Simulation summary

We ran r²SCAN0 on zirconium oxide in #12 and found that its volume is 15 Å³/atom. In the lab, ZrO2 (P21/c) shows a volume of 11.70 Å³/atom (diffraction).
When a random alloy of BaCr0.25Co0.75P2O7 in P-1 is calculated with r²SCAN+U, the mean sizes of spin moments in atomic spheres (Co) is 2.59 μB and the mean sizes of spin moments in atomic spheres (Cr) is 3.12 μB.
We ran r²SCAN shifted to the HSE06 gap on thallium aluminum oxide (TlAlO2) in #227 and found that its onset of direct absorption at 10 per μm is 4.29 eV, its direct absorption at 589 nm is 0.00 per μm and its efficiency of an ideal solar cell 0.5 μm thick by direct absorption is 0.5 %.
We ran hybrid DFT (HSE06) on ErAgPb intermetallic in #189 and found that its undoped Seebeck coefficient with scattering by density of states (300 K) is -10 μV/K, its undoped Seebeck coefficient with scattering by density of states (600 K) is -13 μV/K and its undoped Seebeck coefficient with scattering by density of states (900 K) is -11 μV/K.
When RhPS in #198 is calculated with DFT (r2SCAN), the mean on site force constant (Rh) is 304 N/m, the mean on site force constant (P) is 261 N/m and the mean on site force constant (S) is 228 N/m.
We ran DFT (r2SCAN) on barium nickel osmium oxide (Ba2NiOsO6) in #225 and found that its volume is 13 Å³/atom. As measured, Ba2NiOsO6 (P-3m1) has a volume of 13.36 Å³/atom (diffraction).
When gadolinium scandium silicide (GdScSi) in #139 ((001) plane strained biaxially by +3%) is calculated with MACE-MPA-0 (machine-learned potential), the energy relative to the unstrained cell is 17.79 meV/atom and the mean in-plane stress, positive in tension is 3.925 GPa.
When amorphous Si73Al27 oxynitride with 20% N is calculated with r²SCAN+rVV10 (remark: a learned potential made the glass), the Cahill-Pohl minimum thermal conductivity at 300 K is 1.3 W/(m K), the Cahill-Pohl minimum thermal conductivity at high temperature is 1.6 W/(m K), the longitudinal speed of sound is 7.34 km/s and the transverse speed of sound is 4.26 km/s.
When VMnIn2 intermetallic in #123 is calculated with DFT (r2SCAN), the density is 7.52 g/cm³, the energy above competing phases is 108 meV/atom, the cohesive energy is 3.19 eV/atom and the states at Fermi level is 0.36 per eV per atom.
We ran evGW0@r²SCAN on Cs2SeSO5 in #1 and found that its calculated smallest direct gap is 7.100 eV.
We ran DFT (r2SCAN) on strontium europium iridium oxide (Sr7EuIr2O12) in #155 and found that its net moment is 0.3 μB/atom.
We ran r²SCAN+rVV10 on La2SbN in #62 and found that its electrons per atom (filled shells, La 5d) is 1.7, its band centre from the valence band top (filled shells, La 5d) is -2.37 eV, its electrons per atom (filled shells, La 4f) is 0.2, its band centre from the valence band top (filled shells, La 4f) is -1.83 eV, its electrons per atom (filled shells, Sb 5s) is 1.6 and its band centre from the valence band top (filled shells, Sb 5s) is -8.44 eV.
We ran HSE06 + SOC on holes in Ag3TaSe2S2 in #35 and found that its highest power factor over relaxation time (with a coefficient of at least 100 microvolt per K, 300 K) is 14 ×10¹⁰ W/(m K² s).
We ran DFT (r2SCAN) on zirconium manganese antimonide (ZrMnSb) in #62 and found that its sizes of spin moments (with spin-orbit coupling, Mn) is 3.58 μB.
We ran DFT (r2SCAN) on SrMgGa2Al intermetallic in #119 and found that its reflectance (450 nm) is 51 %, its reflectance (550 nm) is 58 %, its reflectance (633 nm) is 58 % and its reflectance (650 nm) is 57 %.
When barium rhodium gold sulfide (Ba6RhAu2S) in #146 is calculated with DFT (r2SCAN), the states at Fermi level with spin-orbit coupling is 0.71 per eV per atom.
When ScFePt6 intermetallic in #123 is calculated with DFT (r2SCAN), the site moments (Fe) is 3.64 μB.
We ran r²SCAN+D3(BJ) on Hf2VS2Se4 in #8 (+2% biaxial strain in (001), no Poisson relaxation) and found that its mean distance to the nearest neighbour is 2.534 Å, its shortest distance from Se to its first shell of neighbours is 2.488 Å and its longest distance from Se to its first shell of neighbours is 2.768 Å.
When calcium yttrium selenide (Ca3Y5Se8) in #166 is calculated with DFT (r2SCAN), the states at the Fermi level is 0.33 per eV per atom.
When gold scandium oxide (AuScO2) in #194 is calculated with DFT (r2SCAN), the energy above hull is 17 meV/atom, the cohesive energy is 5.71 eV/atom, the density is 8.24 g/cm³ and the formation energy with spin-orbit coupling is -2.422 eV/atom.
We ran r²SCAN+rVV10 on strontium zinc bismuth antimonide (Sr2ZnBiSb) in #36 (calculated at 600 K) and found that its lattice thermal conductivity within one 100 nm grain (a) is 0.71 W/(m K), its lattice thermal conductivity within one 100 nm grain (b) is 0.44 W/(m K) and its lattice thermal conductivity within one 100 nm grain (c) is 0.49 W/(m K).
We ran hybrid DFT (HSE06) on alpha-elemental boron in #166 and found that its calculated least direct gap is 2.47 eV. In the lab, B (amorphous) shows a smallest direct gap of 2.08 eV (298 K, onset of direct absorption, tentative assignment, 0.37 um film, optical absorption).
When barium strontium zirconium oxide (BaSrZrO4) in #59 is calculated with DFT (r2SCAN), the net moment is 0.0 μB/atom.
We ran r²SCAN+U on FrMo(SO4)2 in #147 and found that its field gradient Vzz (S) is -3.05 ×10²¹ V/m², its field gradient's asymmetry (S) is 0.00, its quadrupole coupling size (S) is 5.12 MHz and its highest NQR line (S) is 2.56 MHz.
When M'-gadolinium orthotantalate is calculated with PBEsol+U, the largest spin moment on one atom is 6.848 μB.
When copper indium tin sulfide (Cu2InSnS4) in #121 is calculated with DFT (r2SCAN), the interband ε2 (0.5 eV) is 0.00, the interband ε2 (0.75 eV) is 0.23, the interband ε2 (1 eV) is 2.5, the interband ε2 (1.25 eV) is 4.3, the interband ε2 (1.5 eV) is 7.2 and the interband ε2 (2 eV) is 2.9.
We ran r²SCAN+rVV10 on C6H12Li2O12S2 in P-1 and found that its volume is 9 Å³/atom. Measurements on C6H12Li2O12S2 (P-1) find a volume of 9.38 Å³/atom (295 K, diffraction).
We ran r²SCAN+U on CrTiSbO6 in #102 and found that its electron mass (in the ab plane) is 5.1 m_e and its electron mass (along c) is 2.0 m_e.
We ran SCAN+rVV10 on CaMg2NSb in #123 and found that its volume is 18 Å³/atom.
When YTiIr in P4/nmm is calculated with DFT (r2SCAN), the colour CIELAB (L*) is 69, the colour CIELAB (a*) is 18, the colour CIELAB (b*) is -3 and the colour CIELAB (C*) is 18.
We ran DFT (r2SCAN) on hafnium titanium cobalt arsenide (Hf3Ti3CoAs2) in #189 and found that its electrons per atom (filled shells, Hf 5d) is 3.2, its band centre from the Fermi level (filled shells, Hf 5d) is -2.21 eV, its electrons per atom (filled shells, Ti 3d) is 2.9, its band centre from the Fermi level (filled shells, Ti 3d) is -1.51 eV, its electrons per atom (filled shells, Co 3d) is 7.8 and its band centre from the Fermi level (filled shells, Co 3d) is -2.17 eV.
When Ba2HTeF in #119 is calculated with r²SCAN+rVV10, the electrons per atom (filled shells, Ba 5p) is 6.0, the band centre from the valence band top (filled shells, Ba 5p) is -12.39 eV, the electrons per atom (filled shells, H 1s) is 1.6, the band centre from the valence band top (filled shells, H 1s) is -1.79 eV, the electrons per atom (filled shells, Te 5s) is 1.9 and the band centre from the valence band top (filled shells, Te 5s) is -9.26 eV.